Computed values

Q: What does r²SCAN+rVV10 shifted to the HSE06 gap give for orthorhombic I3RbYb in Pnma?
A: The refractive index at 589 nm (along a) is 1.89, the refractive index at 589 nm (along b) is 1.93 and the refractive index at 589 nm (along c) is 1.89.

Q: What does r2SCAN meta-GGA give for Sc2Mn3Si4 in P21/c?
A: The states at the Fermi level per eV per atom of its element (Sc 3d) is 0.61, the states at the Fermi level per eV per atom of its element (Mn 3d) is 0.64 and the states at the Fermi level per eV per atom of its element (Si 3p) is 0.16.

Task: estimate the r²SCAN+rVV10 result for K4NdDy3Te8 in R-3m.
Answer: nearest neighbours (Dy–Te) 3.09 Å, nearest neighbours (Nd–Te) 3.16 Å and nearest neighbours (K–Te) 3.44 Å

Task: estimate the r²SCAN with HSE06 band edges result for a copper-on-yttrium antisite defect in 3R-CuO2Y (at the chemical potential limit most favorable to the defect) (remark: further charges may be stable).
Answer: formation energy with Fermi level in mid gap 0.89 eV

Task: estimate the r2SCAN meta-GGA result for Al5O6(BO3) in Cmc21 (at 300 K).
Answer: lattice thermal conductivity 9.5 W/(m K), isotopically pure lattice thermal conductivity 9.6 W/(m K), lattice thermal conductivity in 100 nm grains 5.6 W/(m K), lattice thermal diffusivity 4.1 mm²/s, isochoric heat capacity 2.31 MJ/(m³ K) and heat capacity weighted anharmonic linewidth percent of frequency 1.1
In the lab, it shows a thermal conductivity of 4.96 W/(m K) (ceramic, 298 K, 99% dense).

Q: What does r2SCAN meta-GGA give for rhombohedral Cr3InMn2Se8 in R-3m?
A: The net moment is 1.36 μB/atom.

Task: estimate the r2SCAN meta-GGA result for Ag3ZnSn in P21/m.
Answer: states at the Fermi level per eV per atom of its element (Ag 4d) 0.051, states at the Fermi level per eV per atom of its element (Zn 3d) 0.006, states at the Fermi level per eV per atom of its element (Sn 5s) 0.071 and states at the Fermi level per eV per atom of its element (Sn 5p) 0.64

Q: What does r²SCAN+rVV10 give for the (10-2) surface of C3H5LiO4 in P21/c (ending in half a plane of H over LiO)?
A: The filled surface states above valence top is 0.52 eV and the tensile surface stress averaged over directions is 0.0 N/m.

Task: estimate the DFT (PBEsol) result for cubic C2Fe7In in Fm-3m.
Answer: bulk modulus 245 GPa

Q: What does r²SCAN+SOC give for monoclinic Ba2GeS2Te2 in P2_1/m (remark: The undoped crystal's own electrons and holes change the coefficient by 10 μV/K or more up to 10¹⁸ per cm³ at 900 K, and the second set's often at heavier doping and lower temperature too. Those values hang on the gap, and on giving electrons and holes the same relaxation time. r2SCAN usually makes a gap too narrow. HSE06 gives these bands a gap of 1.49 eV)?
A: The undoped Seebeck coefficient (600 K) is -155 μV/K and the undoped Seebeck coefficient (900 K) is -172 μV/K.

Q: What does r²SCAN+rVV10 with HSE06 band edges give for S on Sb's site in RbSbS2 in P-1 (site 2i at 0.31 0.42 0.85)?
A: The emission width at 300 K (electron capture at charge 0) is 0.38 eV.

Q: What does HSE06 hybrid DFT give for a neutral gold-on-silicon antisite defect in monoclinic AuCuSi2 in P2/m (32-atom supercell)?
A: The density of states within about 0.4 eV of the Fermi level is 0.191 states/eV per atom.

Task: estimate the r2SCAN meta-GGA result for the 193Ir Mössbauer resonance in tetragonal Ga3Ir4La2Zr in P-4m2.
Answer: mean isomer shift against Ir metal 0.84 mm/s

Task: estimate the r²SCAN+U result for VAs3O9 in Cc.
Answer: electron mass (along b) 34 m_e and electron mass (at 10° from the normal to the bc plane) 46 m_e

Task: estimate the r2SCAN meta-GGA result for monoclinic Co2La2Ru in C2/m.
Answer: energy of formation 0.10 eV/atom

Task: estimate the r²SCAN+rVV10 result for Ca4SbAsI2 in P2/m.
Answer: field gradient Vzz (Sb) 4.37 ×10²¹ V/m², field gradient's asymmetry (Sb) 0.78, quadrupole coupling size (Sb) 57.4 MHz, highest NQR line (Sb) 15.7 MHz, field gradient Vzz (As) 3.36 ×10²¹ V/m² and field gradient's asymmetry (As) 0.70

Q: What does DFT (PBEsol) give for γ-TiCu in P4/nmm (+2.4% biaxial strain in the (100) plane)?
A: The lowest optical phonon at the zone centre (negative if imaginary) is 176.9 cm⁻¹.

Task: estimate the HSE12s result for tetragonal B2CuLaRu in I-4m2.
Answer: bulk modulus 132 GPa

Task: estimate the r2SCAN meta-GGA result for orthorhombic O2TeY2 in Fddd (T = 600 K).
Answer: cubic forces at classical thermal displacements percent of harmonic 21, four phonon percent of heat carrying phonons scattering 11 and tunnelling percent of conductivity 14

Task: estimate the r²SCAN+rVV10 result for trigonal AuSbTe in P3m1.
Answer: colour CIELAB (L*) 93, colour CIELAB (a*) 0.00, colour CIELAB (b*) 1 and colour CIELAB (C*) 1

Task: estimate the r2SCAN meta-GGA result for orthorhombic Mn3RuZr2 in Cmcm.
Answer: energy of formation -0.28 eV/atom

Q: What does HSE06+D3(BJ) give for monoclinic AuPSe2 in Pm?
A: The calculated band gap is 0.55 eV.

Q: What does r2SCAN meta-GGA give for Cs2LiCr(CN)6 in Fm-3m?
A: The gap slope with pressure is -102 meV/GPa, the calculated gap slope with log volume is 2.60 eV, the calculated least direct gap slope with log volume is 2.24 eV, the log moment slope with log volume is -0.03 and the hydrostatic bulk modulus is 25.5 GPa.

Task: estimate the r2SCAN meta-GGA result for cubic GeO5Sr3 in P-43m.
Answer: lattice constant a 5.303 Å, density 4.625 g/cm³ and mean distance to the nearest neighbour 2.112 Å

Task: estimate the r²SCAN+rVV10 with HSE06 band edges result for the cadmium self-interstitial in cubic Cd3MgS4 in P-43m (at the chemical potential limit most favorable to the defect) (remark: further charges may be stable).
Answer: formation energy with Fermi level at valence band top (charge +1) 0.84 eV and formation energy with Fermi level at valence band top (charge 0) 3.11 eV

Q: What does HSEsol give for sillenite-type Bi12O20Ti?
A: The bulk modulus is 65 GPa.

Q: What does PBE0-1/3 give for orthorhombic Ga2Se3 in Pnma (in the unit cell of Sb2Se3) (remark: doubtful)?
A: The refractive index at 193 nm is 2.686 and the extinction coefficient at 193 nm is 1.503.
Experimentally, unstrained Ga2Se3 (F-43m) has a refractive index of 2.7 (Wemple-DiDomenico fit to the index from reflectance below the gap).

Task: estimate the HSE06 hybrid DFT result for triclinic H2Pb2Se4 in P1.
Answer: calculated band gap 1.37 eV

Q: What does PET-MAD-S 1.6 (machine-learned potential) give for tetragonal AuGaTe2 in I4/mcm (remark: doubtful: it relaxed to a cell whose proportions differ from the given one's by over 8%; without LO-TO splitting)?
A: The top optical phonon is 232 cm-1.

Q: What does r2SCAN meta-GGA give for monoclinic N6Pm5Pr in C2/m (remark: 4f levels left out)?
A: The energy above hull is 2 meV/atom and the density is 7.83 g/cm³.

Task: estimate the HSE06 hybrid DFT result for rhombohedral Au3Ni3Te8 in R-3m.
Answer: calculated band gap 0.00 eV

Task: estimate the HSE06+D3 result for rhombohedral CH6F6N3Bi in R-3m.
Answer: calculated smallest direct gap 2.442 eV